First-principles data

| Compound | Symmetry | System | measured | Functional | Result |
|---|---|---|---|---|---|
| Cd₄SSe₃ | No. 115 | - | - | PET-OMAD-S (machine-learned potential) | lowest optical phonon at the zone centre (negative if imaginary) 36.64 cm⁻¹; mean linear thermal expansion coefficient at 300 K 3.524 10⁻⁶/K; mean Grüneisen parameter at 300 K 0.387; heat capacity at constant pressure at 300 K 191.20 J/(mol K); entropy at 298.15 K 333.36 J/(mol K) |
| MgP₂ | No. 33 | - | - | r²SCAN | lowest optical phonon at the zone centre (negative if imaginary) 68.71 cm⁻¹; mean linear thermal expansion coefficient at 300 K 3.208 10⁻⁶/K; mean Grüneisen parameter at 300 K 0.374; heat capacity at constant pressure at 300 K 63.69 J/(mol K); entropy at 298.15 K 71.28 J/(mol K) |
| Al₅As₆Ga | No. 25 | - | - | PBEsol | lowest optical phonon at the zone centre (negative if imaginary) 60.96 cm⁻¹; mean linear thermal expansion coefficient at 300 K 3.876 10⁻⁶/K; mean Grüneisen parameter at 300 K 0.517; heat capacity at constant pressure at 300 K 267.6 J/(mol K); entropy at 298.15 K 347.4 J/(mol K) |
| HfNZr₃ | No. 221 | - | - | r²SCAN | lowest optical phonon at the zone centre (negative if imaginary) 136.7 cm⁻¹; mean linear thermal expansion coefficient at 300 K 5.952 10⁻⁶/K; mean Grüneisen parameter at 300 K 1.257; heat capacity at constant pressure at 300 K 115.40 J/(mol K); entropy at 298.15 K 156.95 J/(mol K) |
| scandium monoselenide (ScSe) | No. 187 | - | - | PET-OMAD-S (machine-learned potential) | lowest optical phonon at the zone centre (negative if imaginary) 236.8 cm⁻¹; mean linear thermal expansion coefficient at 300 K 12.04 10⁻⁶/K; thermal expansion coefficient across the c axis at 300 K 12.98 10⁻⁶/K; thermal expansion coefficient along the c axis at 300 K 10.16 10⁻⁶/K; mean Grüneisen parameter at 300 K 1.516; heat capacity at constant pressure at 300 K 47.50 J/(mol K) |
| Al₂Sb₂Sr | No. 166 | - | - | PBEsol | lowest optical phonon at the zone centre (negative if imaginary) 64.68 cm⁻¹; mean linear thermal expansion coefficient at 300 K 9.366 10⁻⁶/K; mean Grüneisen parameter at 300 K 0.981; heat capacity at constant pressure at 300 K 118.20 J/(mol K); entropy at 298.15 K 184.20 J/(mol K) |
| AlPO4 | Cmcm | - | AlPO4 (P3121): heat capacity 93.18 J/(mol K) (298.15 K, evaluated compilation); AlPO4 (high-cristobalite, F-43m): linear thermal expansion coefficient 1.93 10⁻⁶/K (powder, above the low-high cristobalite transition, high-temperature XRD); AlPO4 (phase not stated): standard entropy 21.7 cal/(mol K) (298 K); AlPO4 (α-quartz type, P3121): Grüneisen parameter 0.608 (298 K, ultrasonic pulse) | PBEsol | lowest optical phonon at the zone centre (negative if imaginary) 220.2 cm⁻¹; mean linear thermal expansion coefficient at 300 K 7.933 10⁻⁶/K; mean Grüneisen parameter at 300 K 1.080; heat capacity at constant pressure at 300 K 92.40 J/(mol K); entropy at 298.15 K 69.54 J/(mol K) |
| 2H-SiC | P63mc | started as wurtzite | SiC (6H, P63mc): linear thermal expansion coefficient 4.46 10⁻⁶/K (in the basal plane); SiC (phase not stated): linear thermal expansion coefficient 4.3 10⁻⁶/K (engineering ceramic), Grüneisen parameter 0.76 (high-temperature value, thermal expansion), heat capacity 6.37 cal/(mol K) (298 K); SiC (α, P63mc): linear thermal expansion coefficient 4.7 10⁻⁶/K (along c) | PET-OMAD-S (machine-learned potential) | lowest optical phonon at the zone centre (negative if imaginary) 256.7 cm⁻¹; mean linear thermal expansion coefficient at 300 K 2.484 10⁻⁶/K; thermal expansion coefficient across the c axis at 300 K 1.623 10⁻⁶/K; thermal expansion coefficient along the c axis at 300 K 4.207 10⁻⁶/K; mean Grüneisen parameter at 300 K 0.725; heat capacity at constant pressure at 300 K 27.32 J/(mol K) |
| platinum silicide (PtSi) | No. 12 | - | PtSi (Pnma): linear thermal expansion coefficient 14 10⁻⁶/K (298 K) | PBEsol | lowest optical phonon at the zone centre (negative if imaginary) 95.13 cm⁻¹; mean linear thermal expansion coefficient at 300 K 6.098 10⁻⁶/K; mean Grüneisen parameter at 300 K 1.417; heat capacity at constant pressure at 300 K 45.26 J/(mol K); entropy at 298.15 K 60.14 J/(mol K) |
| antiperovskite lithium oxybromide (Li3OBr) | No. 221 | - | - | PBEsol | lowest optical phonon at the zone centre (negative if imaginary) 163.9 cm⁻¹; mean linear thermal expansion coefficient at 300 K 22.48 10⁻⁶/K; mean Grüneisen parameter at 300 K 1.277; heat capacity at constant pressure at 300 K 106.10 J/(mol K); entropy at 298.15 K 110.35 J/(mol K) |
| lautite (AsCuS) | No. 62 | - | standard entropy 109 J/(mol K) (298 K, EMF with Cu+ solid electrolyte) | PBEsol | lowest optical phonon at the zone centre (negative if imaginary) 41.64 cm⁻¹; mean linear thermal expansion coefficient at 300 K 8.106 10⁻⁶/K; mean Grüneisen parameter at 300 K 0.956; heat capacity at constant pressure at 300 K 69.36 J/(mol K); entropy at 298.15 K 97.59 J/(mol K) |
| cubic perovskite BaNbO₃ | - | at 15 GPa | - | PET-OMAD-S (machine-learned potential) | lowest optical phonon at the zone centre (negative if imaginary) 160.8 cm⁻¹; mean linear thermal expansion coefficient at 300 K 4.797 10⁻⁶/K; mean Grüneisen parameter at 300 K 1.368; heat capacity at constant pressure at 300 K 98.75 J/(mol K); entropy at 298.15 K 101.35 J/(mol K) |